{"formula": "cubic UO2", "xc": "GGA-PBE", "elastic tensor component C33 [GPa]": 372, "elastic tensor component C44 [GPa]": 67.1, "elastic tensor component C66 [GPa]": 67.1, "lab value": "C44 59.7 GPa (experiment of Fritz)"}
{"formula": "SmBS3", "sg": "Pna21", "xc": "r2SCAN meta-GGA", "elastic constant C44 [GPa]": 42.8, "elastic constant C55 [GPa]": 39.8, "elastic constant C66 [GPa]": 33.4}
{"formula": "SrZn5", "sg": "#63", "xc": "r2SCAN meta-GGA", "ε″ (interband, 0.5 eV)": 70, "ε″ (interband, 0.75 eV)": 39, "ε″ (interband, 1 eV)": 24, "ε″ (interband, 1.25 eV)": 24, "ε″ (interband, 1.5 eV)": 24, "ε″ (interband, 2 eV)": 26}
{"formula": "BaCa2LaNi", "sg": "#123", "xc": "r2SCAN meta-GGA", "theoretical bandgap [eV]": 0.00}
{"formula": "Sr3Ni2Cu2As4", "sg": "#164", "xc": "r2SCAN meta-GGA", "L* value": 64, "CIELAB red-green coordinate a*": -5, "CIE b*": -1, "metric chroma C*_ab": 5}
{"formula": "Ta4Rh3", "sg": "#191", "xc": "r2SCAN meta-GGA", "mean Bader effective charge Q_B of Ta [e]": 0.76, "mean Bader effective charge Q_B of Rh [e]": -1.01}
{"formula": "CrSiF6", "sg": "#2", "xc": "r2SCAN+U", "net spin moment [μ_B/atom]": 0.50}
{"formula": "YCuPb5", "sg": "P4/mmm", "xc": "PET-OMat-S (machine-learned potential)", "cell volume per atom [A^3/atom]": 28.2}
{"formula": "Sr2EuSe3", "sg": "#164", "xc": "r2SCAN+rVV10", "cell volume per atom [A^3/atom]": 29.7}
{"formula": "VIr3Ga2", "sg": "#123", "xc": "r2SCAN meta-GGA", "remark": "metallic, and in good metals electrons carry most of the heat", "bulk-to-shear modulus ratio": 2.45, "longitudinal elastic wave velocity (v_l) [km s⁻¹]": 5.06, "transverse sound velocity [km s⁻¹]": 2.60, "mean sound velocity v_m [km s⁻¹]": 2.91, "θ_D [K]": 361, "minimum lattice thermal conductivity κ_min [W/(m K)]": 0.99}
{"formula": "VCr", "sg": "Pm-3m", "xc": "r2SCAN meta-GGA", "cell volume per atom [A^3/atom]": 12.8}
{"formula": "CsIn3", "sg": "#119", "xc": "HSE06 hybrid DFT", "theoretical bandgap [eV]": 0.24}
{"formula": "AgZn5", "sg": "#189", "xc": "WC", "density of states within about 0.2 eV of the Fermi energy [states/eV per atom]": 0.163}
{"formula": "a-Sn–Ga–In–O (18.8 at.% Sn, 10.1 at.% Ga, 7.2 at.% In and 63.8 at.% O)", "xc": "r2SCAN+rVV10", "remark": "a learned potential made the glass; this method failed its lab check; its conductivities tend to be low", "harmonic (Allen-Feldman) thermal conductivity at 600 K [W/(m K)]": 0.963}
{"formula": "ScVP", "sg": "#62", "xc": "r2SCAN meta-GGA", "mean Bader basin volume V_Bader of Sc [Å³]": 10.7, "mean Bader basin volume V_Bader of V [Å³]": 13.2, "mean Bader basin volume V_Bader of P [Å³]": 21.6}
{"formula": "Y6AuIn5", "sg": "Cmmm", "xc": "r2SCAN meta-GGA", "ΔE_f [eV/atom]": -0.64}
{"formula": "InSnS2", "sg": "P4/mmm", "xc": "r2SCAN meta-GGA", "cell volume per atom [A^3/atom]": 23.5}
{"formula": "Ca4AgAl3", "sg": "#25", "xc": "r2SCAN meta-GGA", "ΔE_f [eV/atom]": -0.25}
{"formula": "Mg3B7O13Cl", "sg": "F-43c", "xc": "r2SCAN meta-GGA", "slope of E_g versus pressure [meV/GPa]": 53.5, "theoretical dE_g/d ln V [eV]": -8.47, "theoretical change in the smallest direct energy gap per unit volumetric strain [eV]": -8.40, "bulk modulus of elasticity [GPa]": 158}
{"formula": "Ba3Au4In7", "sg": "#12", "xc": "r2SCAN meta-GGA", "5p-projected electron count per Ba site in the occupied bands": 5.9, "centre of gravity of the occupied Ba 5p states with respect to the Fermi energy [eV]": -13.78, "5d-projected electron count per Au site in the occupied bands": 9.7, "centre of gravity of the occupied Au 5d states with respect to the Fermi energy [eV]": -4.73, "5s-projected electron count per In site in the occupied bands": 1.4, "centre of gravity of the occupied In 5s states with respect to the Fermi energy [eV]": -5.29}
{"formula": "Li2PbUCl8", "sg": "#2", "xc": "r2SCAN+U", "ΔE_f [eV/atom]": -1.87}
{"formula": "SrNiPu2N4", "sg": "#63", "xc": "r2SCAN meta-GGA", "D(E_F) [per eV per atom]": 0.36}
{"formula": "MnAuSe4", "sg": "#10", "xc": "r2SCAN meta-GGA", "remark": "metallic, and in good metals electrons carry most of the heat", "bulk-to-shear modulus ratio": 1.65, "longitudinal elastic wave velocity (v_l) [km s⁻¹]": 3.10, "transverse sound velocity [km s⁻¹]": 1.80, "mean sound velocity v_m [km s⁻¹]": 1.99, "θ_D [K]": 208, "minimum lattice thermal conductivity κ_min [W/(m K)]": 0.46}
{"formula": "Bi2MoO6", "sg": "#61", "xc": "r2SCAN meta-GGA", "elastic constant C11 [GPa]": 170, "elastic constant C12 [GPa]": 2.2, "elastic constant C13 [GPa]": 27.7, "elastic constant C22 [GPa]": 141, "elastic constant C23 [GPa]": -0.3, "elastic constant C33 [GPa]": 92.9}